First-principles data

We ran HSE on paraelectric LiNbO3 (#167) and found that its computed minimum direct band gap is 4.05 eV and its computed fundamental gap including spin–orbit effects is 3.94 eV. Experiment gives LiNbO3 (R3c) a smallest direct gap of 3.9 eV (single crystal, 298 K, direct transition) and an optical gap of 3.8 eV (optical absorption).
When O2Te (#29) is calculated with HSE06+D3, the computed minimum direct band gap is 3.61 eV, the computed fundamental gap including spin–orbit effects is 3.16 eV, the crystallographic density Dx is 6.13 g cm⁻³ and the energy relative to the most stable decomposition products is 77 meV atom⁻¹. In experiments on O2Te (P41212), the optical gap is 3.69 eV (from a Tauc plot for an indirect gap, at room temperature, by diffuse reflectance, on a powder). In experiments on O2Te (alpha-O2Te (paratellurite), P41212), the smallest direct gap is 3.79 eV (powder, diffuse reflectance spectroscopy). In experiments on O2Te (paratellurite, P41212), the density is 6 g/cm³ (293 K).
We ran HSE on HfTe5 (Cm) and found that its computed minimum direct band gap is 0.87 eV, its computed fundamental gap including spin–orbit effects is 0.26 eV and its computed lowest direct bandgap including spin-orbit interaction is 0.50 eV. Measurements on HfTe5 (Cmcm) find a band gap of 0.01 eV (single crystal, 4.2 K, magneto-infrared Landau level spectroscopy) and a band gap of 0.03 eV (single crystal, 185 K, ARPES).
When O4PtSn (#10) is calculated with HSE, the computed minimum direct band gap is 2.59 eV.
We ran HSE on SnS (Cmc21) and found that its computed minimum direct band gap is 1.58 eV, its computed fundamental gap including spin–orbit effects is 1.38 eV and its computed lowest direct bandgap including spin-orbit interaction is 1.55 eV. In the lab, SnS (alpha-SnS, orthorhombic Pnma) shows a band gap of 1.05 eV. In the lab, SnS (α, orthorhombic) shows a smallest direct gap of 1.3 eV.
When Ba3Hf2Se7 (I4/mmm) is calculated with HSE, the computed minimum direct band gap is 1.34 eV, the computed fundamental gap including spin–orbit effects is 0.95 eV and the computed lowest direct bandgap including spin-orbit interaction is 1.14 eV.
We ran HSE on CoO3Zn (#15) and found that its computed minimum direct band gap is 1.92 eV.
When LaCuPI (R-3m) is calculated with HSE, the computed minimum direct band gap is 1.80 eV, the computed fundamental gap including spin–orbit effects is 1.40 eV and the computed lowest direct bandgap including spin-orbit interaction is 1.79 eV.
We ran HSE on Na2CaNpSe4 (P2/m) and found that its computed minimum direct band gap is 2.28 eV.
We ran HSE on Cl4RbTi (#15) and found that its computed minimum direct band gap is 2.71 eV.
When AsLaOZn (#166) is calculated with HSE, the computed minimum direct band gap is 1.66 eV and the computed fundamental gap including spin–orbit effects is 1.58 eV. When AsLaOZn (tetragonal ZrCuSiAs-type, P4/nmm) is measured, the band gap is 1.5 eV (quoted from earlier work).
When Br5LiNa4 (#12) is calculated with HSE, the computed minimum direct band gap is 5.58 eV, the computed fundamental gap including spin–orbit effects is 5.40 eV and the computed lowest direct bandgap including spin-orbit interaction is 5.40 eV.
When Cr2Na3Se6U (#12) is calculated with HSE, the computed minimum direct band gap is 0.51 eV.
When C6H16Cl2N2O3 (P21) is calculated with HSE, the computed minimum direct band gap is 6.99 eV and the computed fundamental gap including spin–orbit effects is 6.90 eV.
When AuBr2Cs (#166) is calculated with HSE, the computed minimum direct band gap is 5.02 eV, the computed fundamental gap including spin–orbit effects is 4.19 eV and the computed lowest direct bandgap including spin-orbit interaction is 4.73 eV.
When KGa(PO4)F (Pna21) is calculated with HSE, the computed minimum direct band gap is 6.46 eV and the computed fundamental gap including spin–orbit effects is 6.46 eV.
When YBO3 (R-3c) is calculated with HSE, the computed minimum direct band gap is 7.05 eV and the computed fundamental gap including spin–orbit effects is 7.05 eV.
When Br8CrK3Rb3 (#12) is calculated with HSE, the computed minimum direct band gap is 3.07 eV.
When Ca3Cs4F10 (#139) is calculated with r²SCAN, the computed minimum direct band gap is 7.34 eV.
We ran HSE on SrGa2SnO6 (R-3) and found that its computed minimum direct band gap is 5.04 eV, its computed fundamental gap including spin–orbit effects is 4.87 eV and its computed lowest direct bandgap including spin-orbit interaction is 5.03 eV.
When yellow ClIn (geometry optimized at the r²SCAN+rVV10 level) is calculated with r2SCANh, the computed minimum direct band gap is 2.74 eV.
We ran HSE on C8H9N5O2S (P-1) and found that its computed minimum direct band gap is 4.69 eV and its computed fundamental gap including spin–orbit effects is 4.68 eV.
We ran r2SCAN+U+rVV10 on Cl6CrCs2K (#225) and found that its computed minimum direct band gap is 3.19 eV.
We ran HSE on C12H11ClN4O2 (#2) and found that its computed minimum direct band gap is 3.69 eV and its computed fundamental gap including spin–orbit effects is 3.69 eV.